N2 Rh1 Y1 [R-3m, rhombohedral] by DFT-r2SCAN => cell volume per atom 11.5 Å³ per atom
K [Im-3m] by DFT-r2SCAN => cell volume per atom 76.5 Å³ per atom [experiment: volume 72.23 Å³/atom (78 K, diffraction)]
Cs2RuO2F4 [C2/m] by DFT-r2SCAN => cell volume per atom 18.7 Å³ per atom
Ca1 Mg3 O2 S2 [C2, monoclinic] by DFT (LDA) => cell volume per atom 16.0 Å³ per atom
BaAg2AlS4 [I222] by vdW-DF-C09 => cell volume per atom 22.3 Å³ per atom
Sc2Ir2B [Pmc21] by DFT-r2SCAN => cell volume per atom 14.4 Å³ per atom
Cu2 Y3 [Cmmm, orthorhombic] by SOGGA => cell volume per atom 23.0 Å³ per atom
Cu1 La3 [Pnma, orthorhombic] by DFT-r2SCAN => cell volume per atom 31.9 Å³ per atom